DFT results

Formula & Space group & System & experiment & Method & Volume per atom [Å^3/atom] \\
\hline
LaCu$_{2}$ & P6/mmm & - & volume 20.81 Å³/atom (diffraction) & PBE0 & 21 \\
C$_{10}$H$_{16}$CuIN$_{4}$S$_{2}$ & C2/c & - & - & r²SCAN+rVV10 & 11 \\
Fe$_{2}$Pd$_{4}$CuPt & Cmmm & - & - & r²SCAN & 14 \\
Ga2Al2BP5 & R3m & - & - & GFN1-xTB (tight binding) & 20 \\
L12 ZrPt3 & Pm-3m & - & volume 15.88 Å³/atom (diffraction) & vdW-DF2 & 18 \\
K$_{2}$Cu$_{2}$SeTe & P$\bar{6}$m2 & - & - & WC & 26 \\
ZrRhSi & P-62m & - & - & r²SCAN & 16 \\
CaMnPdAs$_{2}$ & I$\bar{4}$m2 & - & - & r²SCAN & 19 \\
CsFeGaF$_{6}$ & Imma & - & - & r²SCAN+U & 16 \\
Rh$_{2}$ZnGa & P4/mmm & - & - & HSE12s & 13 \\
K4AuCuAsP & Cm & at 2 GPa & - & GGA-PBEsol & 25 \\
NbMo$_{2}$Pt$_{2}$Si$_{6}$ & Cm & - & - & HSE & 14 \\
ZrTiCo & P2$_{1}$/m & - & - & r²SCAN & 17 \\
FeRu$_{2}$B & P6$_{3}$/mmc & - & - & r²SCAN & 12 \\
LaMg$_{12}$ & I4/mmm & - & - & r²SCAN & 24 \\
Ga6PAs5 & C2 & - & - & GGA-PBEsol & 22 \\
C16H16N2O4 & P-1 & - & volume 9.31 Å³/atom (296 K, diffraction) & r²SCAN+rVV10 & 9 \\
Sr4CaMg2 & R-3m & - & - & r²SCAN & 43 \\
LaAuAl$_{3}$ & I4mm & - & - & r²SCAN & 21 \\
RbNaH$_{2}$Cl$_{4}$ & I422 & - & - & GGA-PBEsol & 23 \\
Lu$_{3}$GaAlN$_{5}$ & I4mm & - & - & PET-OMat-S (machine-learned potential) & 12 \\
MoAlB$_{4}$ & P6/mmm & -2.4% [1$\bar{1}$00] uniaxial strain & - & HSE & 8 \\
La$_{2}$Zn$_{5}$Al$_{3}$ & P$\bar{4}$m2 & - & - & HSE & 20 \\
hcp Fe & P63/mmc & +0.75% biaxial strain in the (11-20) plane & unstrained Fe (Im-3m): volume 11.76 Å³/atom (298 K, diffraction) & LDA & 10 \\